Simulation summary

## ZrNI in R-3m
r2SCAN+rVV10 results
lattice vibrational entropy at 50 K: 8.1 J/(mol K)
lattice vibrational entropy at 100 K: 26.4 J/(mol K)
lattice vibrational entropy at 200 K: 57.6 J/(mol K)
lattice vibrational entropy at 298 K: 80.7 J/(mol K)
lattice vibrational entropy at 600 K: 128.1 J/(mol K)
lattice vibrational entropy at 1000 K: 165.0 J/(mol K)

## palladium aluminum silicide PdAl<sub>4</sub>Si in No. 141
r2SCAN meta-GGA results
distance to the convex hull: 4 meV atom⁻¹
cohesive energy (E<sub>coh</sub>): 4.19 eV per atom
DOS(E<sub>F</sub>): 0.26 per eV per atom
Sommerfeld parameter γ from the bare DOS at E<sub>F</sub>: 3.60 mJ/(mol K²)
mass per unit volume: 3.86 g cm⁻³

## Sr<sub>3</sub>Ga<sub>4</sub>Sn<sub>4</sub> intermetallic in No. 71
r2SCAN meta-GGA results
distance to the convex hull: 87 meV atom⁻¹
cohesive energy (E<sub>coh</sub>): 3.17 eV per atom
DOS(E<sub>F</sub>): 0.32 per eV per atom
Sommerfeld parameter γ from the bare DOS at E<sub>F</sub>: 8.4 mJ/(mol K²)
mass per unit volume: 5.50 g cm⁻³
energy of formation including the spin-orbit interaction: -0.460 eV per atom

## Zr3AlC in Cmcm
r2SCAN meta-GGA results
distance to the convex hull: 2 meV atom⁻¹
cohesive energy (E<sub>coh</sub>): 6.34 eV per atom
DOS(E<sub>F</sub>): 0.67 per eV per atom
Sommerfeld parameter γ from the bare DOS at E<sub>F</sub>: 7.85 mJ/(mol K²)
mass per unit volume: 5.70 g cm⁻³

## YOs2Si2 in I4/mmm
PET-OMAD-S (machine-learned potential) results
average linear CTE at 300 K: 9.256 10⁻⁶/K
heat-capacity-weighted average of the mode Grüneisen parameters at 300 K: 1.966
molar heat capacity at constant pressure and 300 K: 112.45 J/(mol K)
S(298.15 K): 143.00 J/(mol K)

## strontium antimonide Sr<sub>2</sub>Sb in No. 139
r2SCAN+rVV10 results
distance to the convex hull: 30 meV atom⁻¹
cohesive energy (E<sub>coh</sub>): 3.29 eV per atom
DOS(E<sub>F</sub>): 0.27 per eV per atom
Sommerfeld parameter γ from the bare DOS at E<sub>F</sub>: 1.95 mJ/(mol K²)
mass per unit volume: 4.43 g cm⁻³
energy of formation including the spin-orbit interaction: -1.057 eV per atom

## MnGa2Al6 in P-62m, -1% uniaxial strain along [0001]
PBEsol+DMFT results
Sommerfeld coefficient: 7.308 mJ/(mol K²)

## Nb6FePd in I4/mmm
r2SCAN meta-GGA results
distance to the convex hull: 102 meV atom⁻¹
cohesive energy (E<sub>coh</sub>): 5.93 eV per atom
DOS(E<sub>F</sub>): 1.01 per eV per atom
Sommerfeld parameter γ from the bare DOS at E<sub>F</sub>: 18.96 mJ/(mol K²)
mass per unit volume: 8.81 g cm⁻³

## LaAu<sub>2</sub>GaAl intermetallic in No. 119
r2SCAN meta-GGA results
distance to the convex hull: 32 meV atom⁻¹
cohesive energy (E<sub>coh</sub>): 4.21 eV per atom
DOS(E<sub>F</sub>): 0.44 per eV per atom
Sommerfeld parameter γ from the bare DOS at E<sub>F</sub>: 5.20 mJ/(mol K²)
mass per unit volume: 9.94 g cm⁻³
energy of formation including the spin-orbit interaction: -0.808 eV per atom

## CeCo4B4-type Rh<sub>4</sub>YB<sub>4</sub>
r2SCAN meta-GGA results
equilibrium volume at 300 K: 11.74 Å3/atom
mass density at 300 K: 8.55 g cm⁻³
B<sub>static</sub>: 243 GPa
B(0 K): 237 GPa
B(300 K): 233 GPa
C<sub>p</sub>(300 K): 191.7 J/(mol K)
observed: volume = 11.59 Å³/atom (diffraction)

## PtSb2 in Pnnm
r2SCAN meta-GGA results
distance to the convex hull: 7 meV atom⁻¹
cohesive energy (E<sub>coh</sub>): 4.11 eV per atom
DOS(E<sub>F</sub>): 0.17 per eV per atom
Sommerfeld parameter γ from the bare DOS at E<sub>F</sub>: 1.20 mJ/(mol K²)
mass per unit volume: 10.19 g cm⁻³
energy of formation including the spin-orbit interaction: -0.511 eV per atom
observed: PtSb2 (Pa-3): formation enthalpy = -159.6 kJ/mol, or -0.5514 eV/atom (powder, high-temperature direct synthesis calorimetry); PtSb2 (geversite, Pa-3): density = 10.91 g/cm³ (from X-ray cell)

## Co<sub>2</sub>NiAl intermetallic in No. 225, +1.6% uniaxial deformation along [111]
PBEsol+DMFT results
Sommerfeld coefficient: 53.16 mJ/(mol K²)

## Nb<sub>2</sub>Cr<sub>3</sub>Ru intermetallic in No. 194
r2SCAN meta-GGA results
distance to the convex hull: 180 meV atom⁻¹
cohesive energy (E<sub>coh</sub>): 4.89 eV per atom
DOS(E<sub>F</sub>): 0.98 per eV per atom
Sommerfeld parameter γ from the bare DOS at E<sub>F</sub>: 13.86 mJ/(mol K²)
mass per unit volume: 8.44 g cm⁻³

## Heusler AlCo<sub>2</sub>Ta, -0.75% uniaxial deformation along [110]
PBEsol+DMFT results
Sommerfeld coefficient: 19.928 mJ/(mol K²)

## Sc4Ru2PdIn in R-3m
r2SCAN meta-GGA results
distance to the convex hull: 97 meV atom⁻¹
cohesive energy (E<sub>coh</sub>): 5.05 eV per atom
DOS(E<sub>F</sub>): 0.36 per eV per atom
Sommerfeld parameter γ from the bare DOS at E<sub>F</sub>: 6.80 mJ/(mol K²)
mass per unit volume: 6.97 g cm⁻³

## titanium tantalum boride TiTaB in No. 63
r2SCAN meta-GGA results
distance to the convex hull: 67 meV atom⁻¹
cohesive energy (E<sub>coh</sub>): 6.82 eV per atom
DOS(E<sub>F</sub>): 0.48 per eV per atom
Sommerfeld parameter γ from the bare DOS at E<sub>F</sub>: 3.39 mJ/(mol K²)
mass per unit volume: 9.98 g cm⁻³
energy of formation including the spin-orbit interaction: -0.546 eV per atom